First-principles data

| Crystal | Space group | System | Theory | Computed E_g^dir [eV] | experimental value |
|---|---|---|---|---|---|
| GeSi3O8 | C2 | +1% biaxial strain in the (001) plane, other dimensions held | HSE06@PBE | 6.549 | - |
| zinc-blende GaSb | F-43m | at 1 GPa | B3PW91 | 1.200 | GaSb (zinc blende, F-43m) at ambient pressure: band gap = 0.72 eV (300 K, optical absorption) |